First-principles data

monoclinic zirconia [P21/c], Al(Zr)-Ca(Zr) by r2SCAN (remark: the host may rearrange around Al_Zr–Ca_Zr(+1); a lower state of Al_Zr–Ca_Zr(+1) may be missing; the host may rearrange around Al_Zr(+1); the host may rearrange around Ca_Zr(0)) => E_bind (energy cost of separating the pair) for (Al(Zr)–Ca(Zr))^+1 formed from Al(Zr)^+1 + Ca(Zr)^0 0.77 eV
BaAu2SnSe3S [P1], at 300 K by r²SCAN+rVV10 => v_median of heat carriers along the axis of smallest κ 0.80 km s⁻¹, τ_median of heat carriers along the axis of smallest κ 11 ps
AuScSnTe3 [P21/m], Mössbauer hyperfine parameters of 119Sn by r²SCAN+rVV10 => Sn isomer shift δ (vs. CaSnO3 or SnO2) 3.65 mm/s, quadrupolar splitting for Sn -0.39 mm/s, principal component of the electric field gradient at the tin site 4.56 ×10²¹ V/m², electric field gradient asymmetry η at the tin nucleus 0.42
ZnTa2O6 [Pbcn], interstitial Ta by r²SCAN with HSE06 band edges (remark: further charges may be stable) => unpaired electron number in the q = +5 state 0.00, unpaired electron number in the q = +3 state 0.00, unpaired electron number in the q = +2 state 1, unpaired electron number in the q = 0 state 1, unpaired electron number in the q = -1 state 0.00
AgAuZnGa [F-43m] by r2SCAN => Fermi-level DOS projected onto Ag 4d orbitals (per eV per Ag atom) 0.034, Fermi-level DOS projected onto Au 5d orbitals (per eV per Au atom) 0.054, Fermi-level DOS projected onto Zn 3d orbitals (per eV per Zn atom) 0.004, Fermi-level DOS projected onto Ga 4s orbitals (per eV per Ga atom) 0.090, Fermi-level DOS projected onto Ga 4p orbitals (per eV per Ga atom) 0.30
Sn3SeS2 [P-3m1], electrons by HSE06 + spin-orbit coupling => Seebeck coefficient at 900 K and a carrier concentration of 1e+18 cm⁻³ -20 uV/K, Seebeck coefficient at 900 K and a carrier concentration of 1e+19 cm⁻³ -47 uV/K, Seebeck coefficient at 900 K and a carrier concentration of 1e+20 cm⁻³ -150 uV/K, Seebeck coefficient at 900 K and a carrier concentration of 1e+21 cm⁻³ -77 uV/K
CaCd2SbBr3 [P4/mmm] by mBEEF (remark: doubtful: the cell and its end members may not have kept one structure) => enthalpy of mixing ΔH_mix from the Pm-3m end members Ca3SbBr3 and Cd3SbBr3 -29.51 meV atom⁻¹
Sr2Au6Al [Fm-3m] by r2SCAN => imaginary part of the interband dielectric function at 0.5 eV 16, imaginary part of the interband dielectric function at 0.75 eV 27, imaginary part of the interband dielectric function at 1 eV 30, imaginary part of the interband dielectric function at 1.25 eV 34, imaginary part of the interband dielectric function at 1.5 eV 29, imaginary part of the interband dielectric function at 2 eV 19
SmCuPb [P63/mmc] by r2SCAN => Fermi-level DOS including spin-orbit effects 0.29 per eV per atom
AgCuNiSn(010) surface [Ama2], 8.9 Å film by PBEsol => E_vac − E_F 4.5 eV
Hf7TiO16 [P-1] by r2SCAN => shear modulus 97 GPa, Young's modulus 251 GPa
K5AuO2Te [P4/mmm] by MACE-MPA-0+D3(BJ) (machine-learned potential) => lowest optical phonon frequency at Γ (imaginary shown as negative) 61.34 1/cm
HfO2, Fe migration by the interstitial mechanism, monoclinic, charge 0, unpaired electrons: 2 by RPA+ on HSE06's orbitals (remark: this method missed its lab check) => energy barrier for diffusion within the (1 0 0) plane 2.49 eV
NaPa2Cl11 [Ibam] by r²SCAN+rVV10 => principal component of the electric field gradient at the sodium site 1.14 ×10²¹ V/m², electric field gradient asymmetry η at the sodium nucleus 0.80, magnitude of e²qQ/h at the Na site 2.87 MHz, highest-frequency Na NQR line 1.58 MHz, principal component of the electric field gradient at the protactinium site 20.3 ×10²¹ V/m², electric field gradient asymmetry η at the protactinium nucleus 0.19
Na2HfF6 [P-31m] by AM05 => average high-frequency dielectric constant 2.061, n_avg (long-wavelength limit, mean over directions) 1.436, n_e − n_o 0.006
Cu2CdGeTeS3 [Cm], F on Te's site by r²SCAN with HSE06 band edges => (+1/−1) CTL above the VBM 0.81 eV, (+1/−1) CTL below the CBM 0.39 eV
VCrGeC [P-3m1] by r2SCAN => minimum Cr–C interatomic distance 2.02 Å, minimum V–C interatomic distance 2.03 Å, minimum V–Ge interatomic distance 2.63 Å
La2Ir4As3P [P-4m2] by r2SCAN => Fermi-level density of states 0.40 per eV per atom
V12CrSi3 [Pmmm] by r2SCAN => principal component of the electric field gradient at the chromium site -1.01 ×10²¹ V/m², electric field gradient asymmetry η at the chromium nucleus 0.05, magnitude of e²qQ/h at the Cr site 3.65 MHz, highest-frequency Cr NQR line 1.82 MHz
silver aluminum selenide (AgAlSe2) [R-3m] by HSE03 => calculated direct band gap 2.057 eV; vs measured: AgAlSe2 (I-42d): band gap 2.55 eV
La4Pd3Zn [Pmm2] by r2SCAN => hyperbolic bandwidth 0.00 eV, mean ε2 over 800–2500 nm (interband only, no Drude term) 36
Sc6InSn [P4/mmm] by r2SCAN => imaginary part of the interband dielectric function at 0.5 eV 61, imaginary part of the interband dielectric function at 0.75 eV 38, imaginary part of the interband dielectric function at 1 eV 27, imaginary part of the interband dielectric function at 1.25 eV 22, imaginary part of the interband dielectric function at 1.5 eV 16, imaginary part of the interband dielectric function at 2 eV 15
ZrTa2C2(011) surface [Immm] by the study of adsorption in HSE06 (starting from r²SCAN's structures) => adsorption energy E_ads of O at the HSE06 level -2.934 eV
Ba2ZrS2Te2 [I4/mmm] by PBEsol => formation enthalpy -1.8 eV atom⁻¹